r2SCAN+rVV10 gives a film of MnIr(110) on RbNdO₂(101̄4) (remark: this method failed a lab check: work of separation) a work of separation (WoS) of 1.43 J/m².

r2SCAN gives tetragonal Li₂TeO₄ (P4₁22) an electron Fröhlich coupling constant of 2.20, a conduction-band polaron binding energy of 165 meV, an electron polaron effective mass of 0.97 m₀, a hole Fröhlich parameter αh of 7.70 and a mean LO phonon frequency ωLO of 73 meV.

r2SCAN predicts that monoclinic PdCu₃O₆ (P2/m) has a ρλ along the worst axis of 72.5 ×10⁻¹⁶ Ω m² and a spin polarization of the current of 2 %.

r2SCAN+rVV10 predicts that BiOI on GaGeTe has an interlayer binding energy per unit area of 11.82 meV/Å² and an interlayer distance of 3.831 Å.

r2SCAN+rVV10 predicts that monoclinic SnMg₅Cl₁₂ (C2/m) has a main component Vzz of the EFG tensor at Sn of 3.36 ×10²¹ V/m² and a Sn-site field-gradient asymmetry parameter of 0.01.

r2SCAN+rVV10 predicts that monoclinic NbTa₂Te₆ (C2/m) has an average Bader volume per Ta atom of 15.6 Å3, an average Bader volume per Nb atom of 15.9 Å3 and an average Bader volume per Te atom of 32.3 Å3.

r2SCAN gives Sc3ON2 (Immm) a density of states at the Fermi level of 0.20 per eV per atom.

r2SCAN+rVV10 predicts that a film of SnS₂(0001) on MgI₂(0001), fit 2 has a work of separation (WoS) of 0.189 J/m², a minimum atom–atom distance between film and substrate of 3.71 Å and an interface dipole (ID) of 0.0987 eV.

r2SCAN+rVV10 with HSE06 band edges gives N on Se's site in In2Se2S (I41md) a zero-phonon energy for hole capture at a centre of charge -1 of 1.18 eV, a lattice relaxation energy for hole capture by the -1 charge state of 0.58 eV, an average phonon energy ⟨ħω⟩ for hole trapping at a defect of charge -1 of 21 meV, a lower bound on the Huang–Rhys factor S for hole capture in charge state -1 of 27.1, a ΔEb (classical, nonradiative hole capture, q = -1) of 0.16 eV and an emission peak energy for radiative hole capture in charge state -1 of 0.60 eV.

SCAN+rVV10 gives rhombohedral graphite (C) (R3̄m) (+2.4% uniaxial strain along [1-100]) a mean atomic volume of 8.9 Å3/atom. Measurements on unstrained C (R-3m) find a volume of 8.74 Å³/atom (diffraction).

r2SCAN with HSE06 band edges predicts that Fᵢ in orthorhombic AlF₃ (Cmcm) (in the growth that favours it most) has a defect formation energy at mid-gap of 1.88 eV.

PBEsol predicts that Sr2AlO3H (I4mm) (+3% biaxial strain in the (110) plane, other dimensions held) (remark: doubtful: two programs disagree under PBEsol) has a strain energy of 16.78 meV atom⁻¹.

r2SCAN predicts that Ca2Pd6Te (C2/m) has a CIE L* of 75, an a* (CIELAB colour) of 0.00, a b* of 0.00 and a C* (CIELAB color) of 0.00.

r2SCAN gives delafossite InCuO₂(011̄5) (R3̄m) (top layer half a plane of Cu, then InO₂, from the bulk band edges) a surface ionization energy of 4.76 eV.

r2SCAN+rVV10 shifted to the HSE06 gap predicts that KAs4O6Cl (P6/mmm) has an absorption threshold for vertical transitions at α = 1 μm⁻¹ of 4.95 eV, a calculated blueshift of the absorption onset from the bandgap of 0.28 eV, an absorption threshold for vertical transitions at α = 10 μm⁻¹ of 5.01 eV, a linear absorption coefficient (direct transitions, 589 nm) of 0.00 per μm and a photovoltaic efficiency limit of a 0.5 μm film from direct optical transitions of 0.0 %.

r2SCAN+rVV10 shifted to the HSE06 gap predicts that monoclinic C₁₀H₁₈N₂O₇ (Pc) has a zero-frequency electronic refractive index of 1.62, a high-frequency dielectric constant ε∞ of 2.61, a n at 589 nm of 1.63, a Δn(λ → ∞) of 0.063, a double refraction for 589 nm light of 0.067 and an Abbe's number of 69.

r2SCAN with spin–orbit coupling predicts that rhombohedral K₂GePoO₆ (R3) has a spin-splitting energy ΔE (VB) of 3 meV and a conduction-electron spin splitting of 0.00 meV.

r2SCAN+rVV10 gives monoclinic CuSbTe (C2/m) an exfoliation energy (E_exf) of 21.3 meV/Å² and an exfoliation energy excluding the vdW contribution of 6.65 meV/Å².

r2SCAN predicts that orthorhombic MgBaO₂ (Cmcm) has an average Ba vibrational frequency ωav of 104 cm⁻¹, an average Mg vibrational frequency ωav of 365 cm⁻¹ and an average O vibrational frequency ωav of 347 cm⁻¹.

r2SCAN+rVV10 gives Ac4AuS7 (C2/m) an average net Bader charge per Au atom of 0.20 e, an average net Bader charge per Ac atom of 2.09 e and an average net Bader charge per S atom of -1.22 e.

r2SCAN gives rhombohedral Pt₇Pd₂Ca₃ (R3̄m) a CIE L* of 84, an a* (CIELAB colour) of -2, a b* of 7 and a C* (CIELAB color) of 7.

r2SCAN+rVV10 gives rhombohedral NbHgRb₂Br₆ (R3̄m) a magnitude of the Nb spin magnetic moment with spin-orbit coupling of 0.70 μ_B and a total ms (with SOC) of 1.00 μB per formula unit.

r2SCAN+U gives rhombohedral MoCrO₃ (R3̄) (at 300 K) a frequency at 50% cumulative lattice thermal conductivity for 100 nm grains of 115 cm⁻¹ and a frequency at 90% cumulative lattice thermal conductivity for 100 nm grains of 247 cm⁻¹.

r2SCAN predicts that Li_Ni in trigonal Ga₆Ni₂Co (P3̄m1) (1 in 8) (remark: doubtful) has a substitution energy of 1.03 eV.